BaMgPt2Zn (I-4m2) by r2SCAN → mean net atomic charge of Ba from Bader analysis 1.28 e, mean net atomic charge of Mg from Bader analysis 1.55 e, mean net atomic charge of Pt from Bader analysis -1.54 e, mean net atomic charge of Zn from Bader analysis 0.24 e
BaLiN (P4/nmm, no. 129) by r²SCAN+rVV10 → net magnetization 0.0 μB/atom
Ca3Pt2Ge4 (C2/m) by r2SCAN → shear modulus 35.8 GPa, modulus of elasticity 92.0 GPa, negative ratio of transverse to axial strain 0.28, density ρ 7.00 g cm⁻³, incompressibility K 68.9 GPa, elastic anisotropy index Aᵁ 0.44
Cu2NiSc3 (010) surface (Cmmm, no. 65), 20.2 Å slab by LDA → electronic density of states near the Fermi level (within about 0.2 eV) 0.822 states/eV per atom
P63mc InN(0001)B on P-3m1 Li2CeN2(0001), fit 2 by r²SCAN+rVV10 with HSE06 band edges → VBO (film relative to the substrate) -0.688 eV, CBO (film relative to the substrate) -2.68 eV
crednerite MnCuO2 by r2SCAN → bulk elastic modulus 129 GPa; vs measured: bulk modulus = 116 GPa (monoclinic distorted delafossite, powder, synchrotron XRD in diamond anvil cell)
Sr2PtRhN2 (Pmmm) by r2SCAN → shear modulus 50.4 GPa, modulus of elasticity 131 GPa, negative ratio of transverse to axial strain 0.30, density ρ 7.46 g cm⁻³, incompressibility K 97.1 GPa, elastic anisotropy index Aᵁ 2.4
Zn2Pd4HfMg (P4/mmm, no. 123) by r2SCAN → electric field gradient (EFG) Vzz at magnesium nuclei 0.21 ×10²¹ V/m², ηQ(Mg) 0.00, magnitude of CQ(Mg) 1.00 MHz, highest nuclear quadrupole resonance frequency of magnesium 0.301 MHz, electric field gradient (EFG) Vzz at hafnium nuclei 6.72 ×10²¹ V/m², ηQ(Hf) 0.00
SnGaSr2P (P21/m, no. 11) by r²SCAN+rVV10 → centre of gravity of the occupied Sn 5p states with respect to the Fermi energy -1.74 eV, P 3p electron count per atom (filled states) 4.5, centre of gravity of the occupied P 3p states with respect to the Fermi energy -2.28 eV
Heusler AlMnRh2 by r2SCAN → mean net atomic charge of Rh from Bader analysis -1.40 e, mean net atomic charge of Mn from Bader analysis 0.86 e, mean net atomic charge of Al from Bader analysis 1.93 e
Na2CsAsO4 (I-42m, no. 121) by PBEsol → density ρ 3.938 g cm⁻³, nearest-neighbor distance averaged over all atoms 2.038 angstrom, cell parameter a 5.884 angstrom, cell parameter along the c axis 7.742 angstrom, average nearest-neighbor distance at the 4-coordinate As site 1.723 angstrom
RaLi4Sb2 (R-3m, no. 166) by PBEsol → heat of formation -0.8 eV per atom
GaPtMg3 (P21/c, no. 14) by r2SCAN → mean net atomic charge of Mg from Bader analysis 1.50 e, mean net atomic charge of Pt from Bader analysis -3.22 e, mean net atomic charge of Ga from Bader analysis -1.29 e
antifluorite dicalcium silicide (111) surface by r2SCAN → surface energy per unit area 0.6 J m⁻²
BaLa3Mn4O12 (Im-3m) by r²SCAN+U → wavelength at the reflectance minimum 490 nm, dip reflectance 4 %
Rb7O2Br3 (I4/mmm, no. 139) by at 0 K, the Pockels tensor → largest clamped electro-optic coefficient 0.00 pm/V, clamped (n³r/ε)_max with ε along the field 0.00 pm/V, maximum clamped electro-optic figure of merit n³r 0.00 pm/V
Ca2LaInN (P4/mmm) by r²SCAN+rVV10 → electric field gradient (EFG) Vzz at nitrogen nuclei -2.81 ×10²¹ V/m², ηQ(N) 0.00, magnitude of CQ(N) 1.39 MHz, highest nuclear quadrupole resonance frequency of nitrogen 1.04 MHz
Sn2In3AuS8 (R3m, no. 160) by r2SCAN → colour parameter L* 59, a* (CIELAB colour) 4, yellowness (b*) -3, metric chroma C*ab 6
zinc blende boron nitride, Sb_i diffusion, charge state -1 by RPA+ on r²SCAN's orbitals (remark: this method missed its lab check) → 3D migration barrier 5.61 eV
ErAgSn (P63mc) by r²SCAN + spin-orbit coupling (remark: The undoped crystal's own electrons and holes change the coefficient by 10 μV/K or more up to 10²⁰ per cm³ at 300 K, up to 10²⁰ at 600 K and up to 10²¹ at 900 K, and the second set's often at heavier doping and lower temperature too. Those values, of which some even have their sign reversed, hang on the overlap, and on giving electrons and holes the same relaxation time. r2SCAN can close a real gap. In the DFT code and without spin-orbit coupling, HSE06 gives these bands no gap) → σaa/τ at zero doping and T = 300 K 100 ×10¹⁸ per Ω m s, σaa/τ at zero doping and T = 600 K 100 ×10¹⁸ per Ω m s, σaa/τ at zero doping and T = 900 K 100 ×10¹⁸ per Ω m s, relaxation-time-normalized electrical conductivity of the undoped crystal parallel to the c axis at 300 K 39 ×10¹⁸ per Ω m s, relaxation-time-normalized electrical conductivity of the undoped crystal parallel to the c axis at 600 K 40 ×10¹⁸ per Ω m s, relaxation-time-normalized electrical conductivity of the undoped crystal parallel to the c axis at 900 K 42 ×10¹⁸ per Ω m s
IrSr2N2 (110) surface (I4/mmm, no. 139) by r2SCAN → surface energy per unit area 0.6 J m⁻²
C20H18F8I2N4O2 (P-1, no. 2) by r²SCAN+rVV10 → C 2p electron count per atom (filled states) 2.5, carbon 2p band centre (filled states only, valence band top at zero) -5.08 eV, H 1s electron count per atom (filled states) 0.7, hydrogen 1s band centre (filled states only, valence band top at zero) -5.29 eV, O 2p electron count per atom (filled states) 4.7, oxygen 2p band centre (filled states only, valence band top at zero) -2.40 eV
PdTi2ZrO (I4/mcm, no. 140) by r2SCAN → magnitude of CQ(Ti) 10.2 MHz, highest nuclear quadrupole resonance frequency of titanium 2.14 MHz, electric field gradient (EFG) Vzz at oxygen nuclei 1.34 ×10²¹ V/m², ηQ(O) 0.00, magnitude of CQ(O) 0.831 MHz, highest nuclear quadrupole resonance frequency of oxygen 0.249 MHz
AuBi5Na2O11 (P4/mbm, no. 127) by r2SCAN → density ρ 8.32 g cm⁻³
Al3Rh (Pm-3n, no. 223) by PBEsol → heat of formation -0.6 eV per atom
ULiNa2Se4 (Fmmm, no. 69) by r2SCAN → U 6d electron count per atom (filled states) 2.6, U 5f electron count per atom (filled states) 2.9, uranium 5f band centre (filled states only, valence band top at zero) -0.78 eV, Se 4p electron count per atom (filled states) 4.7, selenium 4p band centre (filled states only, valence band top at zero) -1.67 eV
sodium magnesium fluoride (Pnma, no. 62) by PBE0 → elastic constant C33 125 GPa, elastic constant C44 41.3 GPa, elastic constant C66 45.7 GPa
cadmoselite (cadmium selenide), pressure: 2 GPa by HSE06@PBE → computed E_gap 1.5 eV; vs measured: CdSe (P63mc) at ambient pressure: band gap = 1.74 eV (300 K)
Zn3(AsO4)2 (P21/c), O vacancy, site 4e at 0.28 0.64 0.47 by HSE06 (remark: further charges may be stable) → ε(2+/0) − Ev 2.29 eV, Ec − ε(2+/0) 2.09 eV
C4H6S4 (P21/c, no. 14) by HSE06+D3(BJ) → heat of formation 0.0 eV per atom
Ga2MoNb2 (P4/mbm, no. 127) by HSE06 (remark: doubtful: it includes the strain energy of another functional's geometry) → heat of formation -0.3 eV per atom
La2O (P4/mmm) by r2SCAN → volume-normalised absorption cross-section of a small spherical particle in water over 400–700 nm 27 μm²/μm³, volume-normalised absorption cross-section of a small spherical particle in water over 700–1350 nm 3.9 μm²/μm³